Computed values

r2SCAN meta-GGA run on a-TaTiNi (atomic ratio Ta:Ti:Ni = 38:37:25) (remark: a learned potential made the glass) finished: density = 10.6 g/cm³
r2SCAN meta-GGA run on Mg3Cu8In in P3m1, No. 156 finished: plasma frequency = 5.38 eV, rms Fermi velocity = 7.07 ×10⁵ m/s, resistivity times mean free path = 13.1 ×10⁻¹⁶ Ω m², lowest plasma frequency = 4.32 eV, highest plasma frequency = 5.84 eV, resistivity times mean free path along best axis = 11.5 ×10⁻¹⁶ Ω m²
HSE06 hybrid DFT run on CrTaS4 in P2/m, No. 10 finished: calculated band gap = 0.2 eV
DFT-LDA run on thio-LISICON Li4GeS4 finished: energy of formation = -1.1 eV/atom
r2SCAN+rVV10 run on manganese bismuth selenide in C2/m, No. 12, temp. 300 K finished: median speed (heat carriers along the best direction) = 1.1 km/s, median lifetime (heat carriers along the best direction) = 6.9 ps
r2SCAN+rVV10 run on Tl3SbBr6 in P4_2/m, No. 84 finished: volume = 32 Å³/atom
r2SCAN+U run on Ba2MgV2Si4O14 in P1, No. 1 finished: energy above hull = 93 meV/atom, density = 3.97 g/cm³
r2SCAN+rVV10 run on PbFCl-type NdOCl(001) on top of cubic Li2Se(110) finished: work of separation = 0.62 J/m², shortest distance across = 2.31 Å, interface dipole = 0.36 eV
DFT (PBEsol) run on Cu3Pt in I4/mmm, No. 139 finished: energy of formation = -0.1 eV/atom; vs measured: Cu3Pt (Pm-3m): formation enthalpy -43.19 kJ/mol (powder, direct synthesis calorimetry)
r2SCAN meta-GGA run on ordered Ta0.5Nb0.5W3 in Cmmm, No. 65 finished: volume = 16 Å³/atom
r2SCAN+rVV10 run on C10H14Cd2Cl4CuN4O8 in P-1, No. 2 finished: nearest neighbours (Cd–O) = 2.40 Å, nearest neighbours (Cd–Cl) = 2.56 Å
r2SCAN+rVV10 run on melt-quenched amorphous Si:H (88 at.% Si and 12 at.% H, density 2.167 g/cm³) (remark: a learned potential made the glass; this method failed its lab check; its conductivities tend to be low) finished: Allen-Feldman thermal conductivity at 300 K = 0.638 W/(m K), thermal diffusivity at 300 K = 0.386 mm²/s